compound	space group	system	functional	remark	result	experiment
C15 GdPt2	-	-	r²SCAN	-	absolute value of the spin moment μ_S at the Gd site (SOC included) 7.08 Bohr magnetons; net spin moment μ_S from a spin-orbit calculation 7.13 μB per formula unit	-
SrAu4As2	#136	-	r²SCAN	-	abs(C_Q) for As 150 MHz; maximum arsenic nuclear quadrupole resonance (NQR) frequency 75.0 MHz	-
YPd2Ag3	P6/mmm	-	r²SCAN	-	unscreened plasma frequency 5.14 eV; RMS Fermi velocity 7.36 ×10⁵ m/s; ρ_0λ product 14.4 ×10⁻¹⁶ Ω m²; lowest Drude plasma frequency 4.44 eV; largest principal plasma frequency 6.31 eV; ρλ product along the best axis 10.1 ×10⁻¹⁶ Ω m²	-
α-Mg	-	-	revPBE+D3	-	isotropic shear modulus 23.7 GPa; isotropic Young's modulus 59.8 GPa; ν (polycrystalline) 0.260; elastic stiffness coefficient c11 73.2 GPa; elastic stiffness coefficient c12 31.2 GPa; elastic stiffness coefficient c13 21.1 GPa	shear modulus = 17.7 GPa (hexagonal), Young's modulus = 44.7 GPa, Poisson's ratio = 0.28 (hcp, 298 K), C11 = 59.3 GPa (at room temperature, on a single crystal), C12 = 25.61 GPa (hcp, single crystal, 300 K, adiabatic), C13 = 21.8 GPa (hexagonal, single crystal, 298 K)
Ba2GaGeP	#11	-	r²SCAN+rVV10	-	B/G ratio 1.98; longitudinal wave velocity 3.44 km s⁻¹; transverse acoustic velocity 1.89 km s⁻¹; average sound velocity 2.10 km s⁻¹; Debye temperature T_D 197 K; κ_L,min 0.40 W m-1 K-1	-
Ti6W5Ru	#71	-	PBEsol	-	mean atomic volume 15.3 Å³/atom	-
Ba3CeCrS6	R-3c	-	r²SCAN+rVV10	-	d_NN(Cr–S) 2.48 Å; d_NN(Ce–S) 2.81 Å; d_NN(Ba–S) 3.17 Å	-
LaCoAsO6	#5	-	HSE06	-	theoretical minimum direct band gap 2.87 eV	-
(110)-oriented cubic double perovskite Ba2YBiO6 surface	-	outermost layer a half-occupied layer of O, subsurface a half-occupied layer of O and Ba2YBiO2, from the bulk band edges	r²SCAN	-	surface electron affinity χ 3.50 eV	-
Fe4Pd4Pt	#139	-	r²SCAN	-	Fermi-level density of states 0.77 per eV per atom	-
Sr2Au6ZnSi	#166	-	r²SCAN	-	enthalpy of formation -0.52 eV atom⁻¹	-
LaMg2Si2	#139	-	r²SCAN	-	450 nm reflectance 46 %; 550 nm reflectance 51 %; 633 nm reflectance 50 %; 650 nm reflectance 50 %	-
CO2 phase I	-	under an applied pressure of 0.5 GPa	HSEsol	doubtful	hole effective mass m_h* harmonically averaged over directions 4.598 mₑ	-
AcScPd2Ga2	#164	-	r²SCAN	-	resistivity–mean free path product along the worst axis 17.1 ×10⁻¹⁶ Ω m²	-
TlBiTe2	#166	n-type conduction	HSE06+SOC	-	peak τ-scaled power factor σS²/τ at 300 K under the constraint abs(S) ≥ 100 μV K⁻¹ 7.1 ×10¹⁰ W/(m K² s); peak τ-scaled power factor σS²/τ at 900 K under the constraint abs(S) ≥ 100 μV K⁻¹ 53 ×10¹⁰ W/(m K² s)	-
C6H6CuN2O4	#15	-	r²SCAN+rVV10	-	elastic stiffness C11 29.9 GPa; elastic stiffness C12 18.3 GPa; elastic stiffness C13 26.6 GPa; elastic stiffness C22 46.5 GPa; elastic stiffness C23 28.2 GPa; elastic stiffness C33 47.9 GPa	-
BiSbTe5	Cm	-3% uniaxial strain along [010]	PET-MAD-S 1.6+D3(BJ) (machine-learned potential)	-	wavenumber of the lowest-lying optical phonon at the Brillouin zone centre (negative if imaginary) 36.93 cm-1	-
CsGaUO2(PO4)2	#2	-	r²SCAN	-	V_zz at the Cs nucleus -3.38 ×10²¹ V/m²; η_Q(Cs) 0.70; abs(C_Q) for Cs 0.281 MHz; maximum cesium nuclear quadrupole resonance (NQR) frequency 0.057 MHz; V_zz at the Ga nucleus -2.20 ×10²¹ V/m²; η_Q(Ga) 0.60	-
MnCo5Ga6	#71	-	r²SCAN	-	logarithmic derivative of the magnetic moment with respect to volume 1.19; K 165 GPa	-
La2CoGaBi	#123	-	r²SCAN+rVV10	-	resistivity–mean free path product along the worst axis 24.3 ×10⁻¹⁶ Ω m²	-
Ca2SiS4	P21/m	-	HSE06	-	mean atomic volume 22.4 Å³/atom	-
Ca2N–single-layer SnSe interface	-	-	r²SCAN+rVV10	the sheet didn't stay whole	unrelaxed separation energy per unit area 2.348 J/m2; work function Φ of the contact 3.616 eV; vacuum level with the sheet relative to that without it 0.561 eV	-
Ag5ZnGa	#123	-	r²SCAN	-	Bader partial charge averaged over Ag sites -0.11 e; Bader partial charge averaged over Zn sites 0.28 e; Bader partial charge averaged over Ga sites 0.25 e	-
hexagonal Mn3Ge	-	-	r²SCAN	-	modulus of rigidity 61 GPa	-